## GdNiMg4Ge2 (R-3m, No. 166)
PBEsol+DMFT results
Sommerfeld parameter γ: 6.760 mJ/(mol K²)

## TiTa2GeC4 (R3m, No. 160)
PBEsol+DMFT results
Sommerfeld parameter γ: 2.864 mJ/(mol K²)

## Zn3Co (I4/mmm, No. 139)
PBEsol+DMFT results
Sommerfeld parameter γ: 8.048 mJ/(mol K²)

## CoGe (Pnma, No. 62), (100)-oriented surface, film 13.4 angstroms in thickness
PBEsol+DMFT results
Sommerfeld parameter γ: 15.782 mJ/(mol K²)

## Co7Ag3 (Amm2, No. 38)
PBEsol+DMFT results
Sommerfeld parameter γ: 276.3 mJ/(mol K²)

## 1T-PdTe2, [0001]–[1-100] shear strain: +1.5%
PBEsol+DMFT results
Sommerfeld parameter γ: 3.531 mJ/(mol K²)
experimental value: PdTe2 (P-3m1): Sommerfeld coefficient = 6 mJ/(mol K²) (from 0.4 to 3 K, from the normal state's heat capacity, on a single crystal)

## NbWO5 (P4/nmm)
PBEsol+DMFT results
Sommerfeld parameter γ: 6.139 mJ/(mol K²)

## TaMoW2B2 (Cmmm, No. 65)
PBEsol+DMFT results
Sommerfeld parameter γ: 6.936 mJ/(mol K²)

## FeIr2Pd (R3m, No. 160)
PBEsol+DMFT results
Sommerfeld parameter γ: 27.880 mJ/(mol K²)

## Sc2Ni2Ge (Immm)
PBEsol+DMFT results
Sommerfeld parameter γ: 9.360 mJ/(mol K²)

## Sc3Zr3MnSb2 (P-62m, No. 189), external pressure of 2 GPa
PBEsol+DMFT results
Sommerfeld parameter γ: 37.872 mJ/(mol K²)

## LaRu2Al2 (I4/mmm, No. 139)
PBEsol+DMFT results
Sommerfeld parameter γ: 6.660 mJ/(mol K²)